lithium indium thorium bromide LiInThBr$_6$ [P-31c] by r2SCAN+rVV10 -> energy above hull (E$_{hull}$) 41 meV atom⁻¹, cohesive energy 3.78 eV atom⁻¹, mass per unit volume 4.47 g/cm³, heat of formation with spin-orbit effects included -1.605 eV atom⁻¹
zinc-blende AlAs [F-43m] by PBEsol (remark: without LO-TO splitting) -> top zone-centre optical mode 353 cm^-1 [measured: highest zone-centre phonon 363 cm⁻¹ (zinc blende, Raman)]
Pd-Pt-Au compound PdPt$_2$Au [R-3m] by r2SCAN -> electronic density of states at the Fermi level N(E$_F$) 1.11 per eV per atom
strontium manganese oxide SrMnO$_4$ [P2$_1$/c] by r2SCAN+U shifted to the HSE06 gap -> principal index of refraction at λ = 589 nm with vibration direction 26° from c 2.24, index of refraction for b-polarized light (589 nm) 2.70, refractive index at 589 nm for light polarized at 11° to a 2.65